DFT results

With r2SCAN+rVV10, we obtain for the CaMg$_2$N$_2$(0001) [P-3m1]/Ge(111) [Fd-3m] interface an ideal work of separation (W$_{sep}$) of 1.48 J m⁻², a shortest interatomic distance across the interface of 1.90 Å and an interface dipole of -2.62 eV.
With r2SCAN+rVV10 with HSE06 band edges, we obtain for TlAgTe(100) [Pnma] on a MgPdF$_6$(01-12) [R-3] substrate a valence-band edge of TlAgTe above that of MgPdF$_6$ of 3.60 eV and a conduction-band edge of TlAgTe above that of MgPdF$_6$ of 0.241 eV.
With r2SCAN, we obtain for Ca$_2$Ag$_2$SiO$_5$ (P-1, No. 2) a ρ of 3.90 g/cm^3, a ΔE vs. competing phases of 108 meV per atom and a cohesive energy per atom of 5.14 eV atom⁻¹.
With r2SCAN+rVV10, we obtain for the rubidium cerium indium selenide Rb$_3$Ce$_2$InSe$_6$ (C2/m, No. 12) a Rb 4p PDOS per atom integrated over occupied states of 6.0, a mean energy of the filled rubidium 4p states measured from the valence band edge of -11.81 eV, a Ce 5d PDOS per atom integrated over occupied states of 1.7, a Ce 4f PDOS per atom integrated over occupied states of 1.2, a mean energy of the filled cerium 4f states measured from the valence band edge of -0.26 eV and an In 5s PDOS per atom integrated over occupied states of 1.0.
Calculations on LaCoSeO$_6$ (P312, No. 149) (at T = 600 K) with r2SCAN+U yield an a-axis lattice thermal conductivity of a single 100 nm grain of 4.6 W/mK, an intragranular κ$_{lat}$ along the b axis (grain size 100 nm) of 4.6 W/mK and a lattice contribution to the thermal conductivity along c within one grain of size 100 nm of 3.1 W/mK.
Calculations on the lead mercury telluride PbHg$_6$Te$_7$ (R3m, No. 160) with PET-OMat-S (machine-learned potential) (remark: without LO-TO splitting) yield a highest optical phonon frequency at Γ of 126 1/cm.
With r2SCAN, we obtain for the Hf-Fe-Ga compound Hf$_4$FeGa$_3$ (Pmm2, No. 25) an electric field gradient V$_{zz}$ at Fe of 2.77 ×10²¹ V/m² and an asymmetry parameter of the electric field gradient at Fe of 0.66.
With BEEF-vdW, we obtain for Ag2WSe4 (I-42m) (remark: doubtful: it relaxed to a cell whose proportions differ from the given one's by over 8%) a lowest optical-branch frequency at the BZ center (negative for an imaginary mode) of 35.29 1/cm.
Calculations on In$_4$Sb$_3$Se (Cmmm, No. 65) with AM05 yield an electronic density of states near the Fermi level (within about 0.2 eV) of 0.513 states/eV per atom.
Calculations on Ba$_5$Si$_2$Te (I4/mcm, No. 140) with r2SCAN yield an elastic modulus c$_{11}$ of 49.5 GPa, an elastic modulus c$_{12}$ of 14.2 GPa, an elastic modulus c$_{13}$ of 18.8 GPa, an elastic modulus c$_{33}$ of 27.5 GPa, an elastic modulus c$_{44}$ of 16.4 GPa and an elastic modulus c$_{66}$ of 13.2 GPa.
Calculations on the cerium gallium telluride CeGaTe$_2$ (P2$_1$/m, No. 11) with r2SCAN+rVV10 yield a convex hull distance ΔE$_{hull}$ of 26 meV per atom, a cohesive energy per atom of 4.26 eV atom⁻¹, a ρ of 6.73 g/cm^3 and a SOC-corrected formation energy of -1.157 eV atom⁻¹.
With r2SCAN, we obtain for Y2RuAg (Fm-3m) a modulus of elasticity in shear of 34.9 GPa, an elastic modulus (E) of 93.4 GPa, a Poisson's ratio (μ) of 0.34, a ρ of 7.51 g/cm^3, a bulk modulus B of 96.3 GPa and an elastic anisotropy (universal index) of 0.01.
Calculations on rock-salt NbC with HISS yield a mean atomic volume of 11 Å^3/atom. As measured, NbC (Fm-3m) has a volume of 11.16 Å³/atom (diffraction).
With r2SCAN+U+rVV10 shifted to the HSE06 gap, we obtain for CsMnICl$_6$ (C2, No. 5) a n(0) of 2.06, an ε$_∞$ of 4.25, a real part of the complex refractive index at 589 nm of 2.19, a Δn (long-wavelength limit) of 0.571, a birefringence at a wavelength of 589 nm of 0.738 and a direct absorption onset at α = 1 μm⁻¹ of 1.39 eV.
Calculations on Li4Zn(NH2)6 (C2221) with r2SCAN yield a mean atomic volume of 8 Å^3/atom.
With r2SCAN+rVV10, we obtain for the (010) surface of C3H6MnN4O4 (Pca21) (ending in N over N and N, from the bulk band edges) a surface ionisation energy of 6.3 eV.
With rev-vdW-DF2, we obtain for the lead cadmium iodide Pb$_2$CdI$_6$ (P-31m, No. 162) a single-crystal elastic constant C13 of 7.59 GPa, a single-crystal elastic constant C33 of 16.74 GPa, a single-crystal elastic constant C44 of 4.61 GPa and a Poisson's ratio (Voigt–Reuss–Hill average) of 0.296.
With r2SCAN, we obtain for Na2TiO3 (C2/c) a ΔE$_f$ of -2.7 eV atom⁻¹. Experiment gives Na2TiO3 (phase not stated) a formation enthalpy of -1591.2 kJ/mol (298 K).
Calculations on amorphous zinc tin gallium oxide (Sn/(Zn+Sn+Ga) = 0.31, Ga/(Zn+Sn+Ga) = 0.05) with r2SCAN+rVV10 (remark: a learned potential made the glass; this method failed its lab check; its conductivities tend to be low) yield an AF thermal conductivity at 600 K of 0.927 W/mK.
Calculations on Heusler ZrAu2In (Fm-3m) with HSE06 yield a lowest optical-branch frequency at the BZ center (negative for an imaginary mode) of 83.34 1/cm.
Calculations on the Al-Cu compound Al$_3$Cu$_4$ (I4/mmm, No. 139) (cell parameters taken from Ti$_3$Cu$_4$) with LDA yield an electronic density of states near the Fermi level (within about 0.2 eV) of 0.184 states/eV per atom.
With TPSS, we obtain for the tantalum iridium silicide TaIrSi (F-43m, No. 216) ((001) plane strained biaxially by -2.25%, remaining dimensions unchanged) a calculated bandgap energy of 0.7 eV.
With r2SCAN+rVV10 with HSE06 band edges, we obtain for a N-on-Te substitution in AgCuInGaTe$_4$ (I-4, No. 82) (at the allowed chemical potentials that minimize its formation energy) a defect formation energy of the 0 charge state for E$_F$ at the valence band edge of 3.04 eV and a defect formation energy of the -1 charge state for E$_F$ at the valence band edge of 3.07 eV.
With r2SCAN, we obtain for the Cr-Rh-Pt compound CrRh$_2$Pt$_8$ (C2/m, No. 12) an elastic modulus c$_{46}$ of 3.7 GPa.
With PBEsol, we obtain for the Nb-Pt compound NbPt$_2$ (Immm, No. 71) a ΔE$_f$ of -0.7 eV atom⁻¹.
Calculations on Au$_2$AlBSe$_4$ (I-4, No. 82) (cell parameters taken from Ag$_2$AlBSe$_4$) with PBEsol yield a calculated minimum direct band gap of 0.226 eV.
Calculations on a Zn-on-Ga substitution (site 2 of 2) in indium gallium antimonide In$_4$Ga$_3$Sb$_7$ (I-4m2, No. 119) (1/6 substitution) with HSE06 yield a calculated width of the largest electronic gap close to E$_F$ of 0.377 eV and a calculated HOMO-LUMO gap of 0.000 eV.
Calculations on a Mn-on-Be substitution in ordered BeSiAs$_{1.5}$P$_{0.5}$ (C2, No. 5) with r2SCAN with HSE06 band edges (remark: further charges may be stable) yield a N$_{unpaired}$ (q = 0) of 5.
With GW (G₀W₀@HSE06), we obtain for the beryllium cadmium sulfide BeCd$_3$S$_4$ (I-42m, No. 121) a calculated bandgap energy of 3.1 eV.
Calculations on the Y-Mg-Ni compound YMg$_5$Ni$_2$ (Immm, No. 71) with r2SCAN yield a ρλ along the worst axis of 15.0 ×10⁻¹⁶ Ω m².
Calculations on Ac$_2$AsH$_2$I (P-3m1, No. 164) with r2SCAN yield a bulk modulus K of 49 GPa.
With r2SCAN, we obtain for fluorapatite (Ca$_5$(PO$_4$)$_3$F) a mean atomic volume of 12 Å^3/atom. In experiments on Ca5(PO4)3F (P63/m), the volume is 12.52 Å³/atom (diffraction).